HgZnSSe in Pmm2
functional: PET-OMat-S (machine-learned potential)
mean atomic volume: 25.1 Å^3/atom

Ag3Al5 in Cm, +1% biaxial strain in the (001) plane
functional: DFT-HSE06
mean atomic volume: 16.8 Å^3/atom

C6H14O9 in C2/c
functional: r²SCAN+rVV10
mean atomic volume: 7.8 Å^3/atom
experiment: volume 8.22 Å³/atom (100 K, diffraction)

Br<sub>2</sub>Zn in I4<sub>1</sub>/acd
functional: RPBE
remark: it relaxed far from the starting structure
mean atomic volume: 42.0 Å^3/atom
experiment: volume 29.42 Å³/atom (diffraction)

Mg<sub>2</sub>N<sub>4</sub>SrTc in Pmn2<sub>1</sub>
functional: DFT-r2SCAN
mean atomic volume: 14.5 Å^3/atom

ordered AlP<sub>0.5</sub>As<sub>0.25</sub>Sb<sub>0.25</sub> in Pmm2
functional: DFT-PBEsol
mean atomic volume: 23.1 Å^3/atom

Ba3CaGe2 in Ibam
functional: DFT-r2SCAN
mean atomic volume: 37.9 Å^3/atom

MnP-type FeP
functional: DFT-r2SCAN
mean atomic volume: 11.3 Å^3/atom
experiment: volume 11.80 Å³/atom (diffraction)

Hf5TiC2N4 in C2/m
functional: PET-MAD-S 1.6 (machine-learned potential)
mean atomic volume: 11.6 Å^3/atom

Cu<sub>2</sub>In<sub>2</sub>Ti<sub>3</sub> in Cmmm
functional: DFT-r2SCAN
mean atomic volume: 16.8 Å^3/atom

BaSiO3 in R-3m, +1.5% biaxial strain in the (0001) plane
functional: DFT-PBEsol
mean atomic volume: 12.0 Å^3/atom

SnS<sub>1.256</sub>O<sub>0.744</sub> in P-3m1, disordered solid solution
functional: r²SCAN+rVV10
remark: The cell didn't keep the structure that is given, since its atoms lie 0.36 Å (rms) from their sites, so its values are those of a distorted form
mean atomic volume: 21.0 Å^3/atom

Mg3Cu2Al in Fd-3m
functional: DFT-r2SCAN
mean atomic volume: 16.6 Å^3/atom

IrMoNbTi in F-43m
functional: DFT-r2SCAN
mean atomic volume: 15.6 Å^3/atom

Ga0.867As0.133P in F-43m, random alloy
functional: DFT-r2SCAN
remark: The cell didn't keep the structure that is given, since it was strained by 5%, so its values are those of a distorted form
mean atomic volume: 20.6 Å^3/atom

C<sub>6</sub>H<sub>4</sub>Cu<sub>2</sub>N<sub>2</sub>S<sub>2</sub> in Ama2
functional: r²SCAN+rVV10
mean atomic volume: 12.1 Å^3/atom
experiment: volume 12.71 Å³/atom (293 K, diffraction)

inverse perovskite Ca<sub>3</sub>OSn, -1.5% (110) biaxial strain
functional: DFT-HSE06
mean atomic volume: 22.0 Å^3/atom
experiment: unstrained Ca3OSn (Pm-3m): volume 22.59 Å³/atom (diffraction)

Ca<sub>2</sub>Cl<sub>6</sub>Pb in P-31c
functional: r²SCAN+D3(BJ)
mean atomic volume: 28.6 Å^3/atom

Al<sub>2</sub>CoTa<sub>6</sub> in P-62m
functional: DFT-r2SCAN
mean atomic volume: 16.6 Å^3/atom

Al<sub>2</sub>CO in Pna2<sub>1</sub>
functional: DFT-r2SCAN
mean atomic volume: 11.1 Å^3/atom

HfNb3Sn2 in Amm2
functional: SCAN+rVV10
mean atomic volume: 19.4 Å^3/atom

Ba<sub>4</sub>Cl<sub>5</sub>Sb in Immm
functional: PET-OMat-S (machine-learned potential)
mean atomic volume: 39.3 Å^3/atom

C<sub>2</sub>Nb<sub>2</sub>Ti in Immm
functional: r²SCAN+rVV10
mean atomic volume: 12.8 Å^3/atom

La<sub>5</sub>SnZn<sub>4</sub> in P4/mmm
functional: DFT-r2SCAN
mean atomic volume: 27.3 Å^3/atom